Calculated properties

Within r2SCAN meta-GGA, Y3Mg3Pd2Ga in P-62m is found to have an energy above hull of 60 meV/atom, a cohesive energy of 3.77 eV/atom, a states at Fermi level of 0.77 per eV per atom, an unenhanced Sommerfeld coefficient of 16.29 mJ/(mol K²) and a density of 5.22 g/cm³.

BaCa3Zn3 in R-3m was studied in r2SCAN meta-GGA, where its energy above hull equals 81 meV/atom, its cohesive energy equals 1.95 eV/atom, its states at Fermi level equals 0.55 per eV per atom, its unenhanced Sommerfeld coefficient equals 9.10 mJ/(mol K²) and its density equals 3.46 g/cm³.

Within r2SCAN+rVV10, Ta2PdTe7 in C2/m is found to have an energy above hull of 4 meV/atom, a cohesive energy of 4.24 eV/atom, a states at Fermi level of 0.13 per eV per atom, an unenhanced Sommerfeld coefficient of 3.2 mJ/(mol K²), a density of 8.17 g/cm³ and a formation energy with spin-orbit coupling of -0.371 eV/atom.

TiCu5Sb in P4/mmm was studied in PBEsol+DMFT, where its electronic heat capacity coefficient γ equals 14.399 mJ/(mol K²).

Within a learned potential, harmonic, at constant volume, without any electrons' part, on a structure that the potential relaxed and DFT didn't, TaP in P-6m2 is found to have a harmonic heat capacity at 298 K by a learned potential of 43.0 J/(mol K).

Cu3Ta8S24 in Pm was studied in r2SCAN meta-GGA, where its energy above hull equals 20 meV/atom, its cohesive energy equals 5.09 eV/atom, its states at Fermi level equals 0.14 per eV per atom, its unenhanced Sommerfeld coefficient equals 11.9 mJ/(mol K²), its density equals 5.59 g/cm³ and its formation energy with spin-orbit coupling equals -0.910 eV/atom.

Within PBEsol+DMFT, MnGaSi in I4/mmm is found to have an electronic heat capacity coefficient γ of 6.051 mJ/(mol K²).

Ba4Nb25O40 in P2/m was studied in r2SCAN meta-GGA, where its energy above hull equals 24 meV/atom, its cohesive energy equals 6.78 eV/atom, its states at Fermi level equals 0.17 per eV per atom, its unenhanced Sommerfeld coefficient equals 28.3 mJ/(mol K²) and its density equals 6.48 g/cm³.

Within PBEsol+DMFT, MoGeO4 in Pmmm is found to have an electronic heat capacity coefficient γ of 21.798 mJ/(mol K²).

SrFeF4 in I4/mcm was studied in r2SCAN+U, where its vibrational entropy (50 K) equals 16.8 J/(mol K), its vibrational entropy (100 K) equals 53.4 J/(mol K), its vibrational entropy (200 K) equals 121.2 J/(mol K), its vibrational entropy (298 K) equals 171.0 J/(mol K), its vibrational entropy (600 K) equals 269.4 J/(mol K) and its vibrational entropy (1000 K) equals 344.4 J/(mol K).

Y2Ni2Pt5Cu in P4/mbm was studied in r2SCAN meta-GGA, where its energy above hull equals 37 meV/atom, its cohesive energy equals 5.74 eV/atom, its states at Fermi level equals 0.51 per eV per atom, its unenhanced Sommerfeld coefficient equals 12.0 mJ/(mol K²), its density equals 13.74 g/cm³ and its formation energy with spin-orbit coupling equals -0.733 eV/atom.

Experiment gives HfO2 (P21/c) a heat capacity of 60.3 J/(mol K) (298.15 K, evaluated compilation). Experiment gives HfO2 (PbCl2 type, Pnma) a bulk modulus of 340 GPa. Experiment gives HfO2 (phase not stated) a linear thermal expansion coefficient of 6.5 10⁻⁶/K. anatase HfO2 in I41/amd was studied in first-order quasi-harmonic phonons in HSE06 (with r2SCAN's k-mesh correction), where its mean linear thermal expansion at 300 K by HSE06 equals 1.9 10⁻⁶/K, its mean linear thermal expansion from 300 to 1000 K by HSE06 equals 2.9 10⁻⁶/K, its mean Grüneisen parameter at 300 K by HSE06 equals 0.48, its thermal pressure coefficient at 300 K by HSE06 equals 1.07 MPa/K, its Reuss bulk modulus at 300 K by HSE06 equals 191.0 GPa and its heat capacity at constant pressure at 300 K by HSE06 equals 57.3 J/(mol K).

Within PET-MAD, harmonic, on a structure that the potential relaxed and DFT didn't, Sc2SbTe5 in C2/m is found to have a ratio of the lowest phonon gap's upper edge to its lower (1 if there is no gap) by a learned potential of 1.11, a zero-point energy by a learned potential of 20.8 meV per atom and a vibrational entropy at 298 K by a learned potential of 352.0 J/(mol K).

MgBe2As2 in P-3m1 was studied in r2SCAN meta-GGA, where its entropy at 298.15 K equals 120.00 J/(mol K).

Within r2SCAN meta-GGA, NiPd14Sb in Amm2 is found to have an energy above hull of 41 meV/atom, a cohesive energy of 4.12 eV/atom, a states at Fermi level of 1.08 per eV per atom, an unenhanced Sommerfeld coefficient of 40.8 mJ/(mol K²), a density of 11.52 g/cm³ and a formation energy with spin-orbit coupling of -0.083 eV/atom.

Mn2AlB2 MAB phase was studied in PBEsol+DMFT, where its electronic heat capacity coefficient γ equals 20.060 mJ/(mol K²).